Computed values

PET-OMAD-S (machine-learned potential) gives ZrPdGe (zirconium palladium germanide) (P6_3mc) (remark: without LO-TO splitting) a maximum zone-center phonon frequency (no LO-TO splitting) of 235 cm-1.

HSE predicts that tin dioxide (SnO2) (Ibam) has a calculated minimum direct band gap of 3.222 eV. Experimentally, SnO2 (rutile, P42/mnm) has a band gap of 3.8 eV (powder, UV-vis-NIR diffuse reflectance).

r2SCAN with HSE06 band edges gives N on O's site in Ba2SrSeO6 (Fm-3m) a zero-phonon line for hole capture in charge state -1 of 2.29 eV, a Franck–Condon shift for hole capture at charge -1 of 0.98 eV, an average phonon energy for hole capture in charge state -1 of 51 meV, a lower bound on the HR factor for hole capture at charge -1 of 19.2, a classical activation barrier to radiationless hole capture at a centre of charge -1 of 0.44 eV and an emission peak energy for radiative hole capture in charge state -1 of 1.31 eV.

r2SCAN+rVV10 predicts that K3Np3SnSe8 (R-3m) has a calculated energy gap of 0.00 eV.

PBEsol+DMFT at 600 K with a fixed double counting gives Nb2MnB2 (niobium manganese boride) (P4/mbm) a share of the density of states projected onto magnetic ions at the poorer gap edge in dynamical mean-field theory (0 if there is no gap or a wide band sets it) of 0.00 %.

r2SCAN+rVV10 predicts that Fr2NaSbBr6 (Fm-3m) has an EFG V_zz (Fr) of 0.00 ×10²¹ V/m², an EFG V_zz (Na) of 0.00 ×10²¹ V/m², an EFG V_zz (Sb) of 0.00 ×10²¹ V/m², an EFG V_zz (Br) of 23.9 ×10²¹ V/m², an asymmetry parameter η of the Br EFG tensor of 0.00 and a size of the Br NMR quadrupolar coupling C_Q of 178 MHz.

Boltzmann equation in r2SCAN+U gives copper germanate (CuGeO3) (P2_1/c) (remark: without scattering by spins) a κ_L,max/κ_L,min at 300 K from the r²SCAN+U phonon BTE of 1.52, a lattice thermal conductivity along the least conductive direction at 300 K (BTE, r2SCAN+U) of 9.63 W/(m·K) and a κ_l,avg at T = 300 K from r²SCAN+U of 11.62 W/(m·K).

PET-MAD-S 1.6+D3(BJ) (machine-learned potential) gives La2Se2HF (P-6m2) a lowest Γ-point phonon frequency excluding acoustic modes (imaginary reported as negative) of 82.57 cm-1.

GGA-PBEsol predicts that Ca2AgSn (P4/mmm) has a lowest Γ-point phonon frequency excluding acoustic modes (imaginary reported as negative) of 77.44 cm-1.

HSE06 with r2SCAN's spin-orbit shift predicts that a WSTe/ZrSe2 van der Waals heterostructure (remark: unreliable, as it has next to no gap) has a calculated energy gap of ZrSe2 of 1.08 eV and a calculated energy gap of WSTe of 1.65 eV.

PET-OMat-S (machine-learned potential) gives a neutral Ge-site vacancy (VGe) in a sheet of germanium monosulfide (GeS) (32-atom cell, Ge-rich) a formation energy of 2.11 eV.

r2SCAN with HSE06 band edges predicts that substitutional Pm on the Na site (PmNa) in Ruddlesden–Popper NaNdTiO4 (P4/nmm) (in the growth that favours it most) (remark: further charges may be stable; The perfect crystal gains by a distortion that a defect or a carrier set off in another calculation, so it is probably unstable at 0 K, and these numbers are for the undistorted form) has a formation energy with the Fermi level at midgap of -3.02 eV.

r2SCAN+rVV10 predicts that Au(O2)F (C222_1) has a hull distance of 145 meV/atom, a cohesive energy E_c of 2.96 eV per atom, a density of 7.65 g cm⁻³ and a formation energy with SOC of -0.367 eV per atom.

r2SCANh gives wurtzite AlN (P63mc) a calculated minimum direct band gap of 5.646 eV. In the lab, it shows a band gap of 6.1 eV (direct).

HSE predicts that YGaTe2 (yttrium gallium telluride) (Amm2) has a mean atomic volume of 26.5 Å³/atom.

r²SCAN gives the (111) surface of FeSe2 (Pa-3) (ending in half a plane of Fe over Se) an average surface formation energy of 1.20 J m-2, a position of filled surface states above the valence band edge of 0.49 eV and a mean direction-averaged surface stress (tensile positive) of -0.9 N/m.

HSE predicts that a Cu-site vacancy (VCu) in BaCu2GeS4 (P3_121) has an acceptor level (0/-1) above E_v of 0.10 eV and an acceptor level (0/-1) below E_c of 2.29 eV.

r²SCAN gives PbCdF6 (lead cadmium fluoride) (R-3) a Pugh ratio (K/G) of 1.34, a speed of longitudinal sound waves of 2.53 km/s, a transverse elastic wave velocity v_t of 1.55 km/s, a mean sound velocity v_m of 1.71 km/s, a Θ_D of 203 K and a theoretical minimum κ_L of 0.50 W/(m·K).

r2SCAN with HSE06 band edges predicts that Fe in contact with c-BN(110) (remark: this method failed its lab check) has a Schottky barrier height for electrons of 2.85 eV and a Schottky barrier height for holes of 2.93 eV.

v2-sregTM gives ZrNb2ReS8 (zirconium niobium rhenium sulfide) (P3m1) (-0.8% biaxial strain in the (0001) plane) a calculated energy gap of 0.00 eV.

MS1 predicts that BeHg4S4Se (R3m) has a calculated energy gap of 0.00 eV.

r²SCAN gives the Nb-Ni-Ga compound NbNiGa (F-43m) (at 600 K) a cutoff frequency for 50% of the phonon heat transport in 100 nm grains of 138 cm-1 and a cutoff frequency for 90% of the phonon heat transport in 100 nm grains of 214 cm-1.

r²SCAN gives the Y-Ru-Pt compound Y5Ru2Pt (I4/mcm) an EFG V_zz (Ru) of -2.36 ×10²¹ V/m², a size of the Ru NMR quadrupolar coupling C_Q of 26.2 MHz and a highest NQR transition frequency for Ru of 7.84 MHz.

r²SCAN predicts that the La-Pd-Au compound LaPdAu4 (F-43m) has a Fermi-level density of states g(E_F) in the presence of SOC of 0.56 per eV per atom.

DFT-LDA gives MnP-type nickel monosilicide (Pnma) (+2% biaxial strain in the (100) plane) a DOS within ~0.2 eV of E_F of 0.257 states/eV per atom and a mean biaxial stress (tension positive) of 5.443 GPa.

r²SCAN predicts that NiTi2V2N3 (nickel titanium vanadium nitride) (P6_3/mmc) has an E_form of -1.27 eV per atom.

r²SCAN gives LaFeCoC2 (lanthanum iron cobalt carbide) (I-4m2) a magnetic moment of 0.00 μB/atom.

r2SCAN+rVV10 predicts that VTe2 (C2/m) has an EFG V_zz (V) of 3.38 ×10²¹ V/m², an asymmetry parameter η of the V EFG tensor of 0.42, a size of the V NMR quadrupolar coupling C_Q of 4.25 MHz and a highest NQR transition frequency for V of 0.894 MHz.

HSE06 + SOC gives n-type conduction in Sr3Be2O5 (strontium beryllium oxide) (P2_1/c) a thermoelectric power (TEP) at 600 K with doping of 1e+18 per cubic centimetre of -478 uV/K, a thermoelectric power (TEP) at 600 K with doping of 1e+19 per cubic centimetre of -283 uV/K and a thermoelectric power (TEP) at 600 K with doping of 1e+20 per cubic centimetre of -114 uV/K.

r2SCAN+rVV10 with HSE06 band edges gives P63/m Nb3S4(10-10) on F-43m CuI(110) (remark: this method failed a lab check: a barrier's change between two metals on one substrate) a Schottky barrier height for electrons of 1.19 eV and a Schottky barrier height for holes of 1.36 eV.

r²SCAN predicts that Sr2Mg3Ga2 (C2/m) has an elastic constant C11 of 63.8 GPa, an elastic constant C12 of 13.4 GPa, an elastic constant C13 of 21.1 GPa, an elastic constant C22 of 80.1 GPa, an elastic constant C23 of 21.3 GPa and an elastic constant C33 of 53.4 GPa.

r²SCAN gives the Pt-Ag-Au compound PtAg14Au (Amm2) a minimum Ag–Ag interatomic distance of 2.87 Å, an Ag–Au nearest-neighbor distance of 2.88 Å and a Pt–Ag nearest-neighbor distance of 2.88 Å.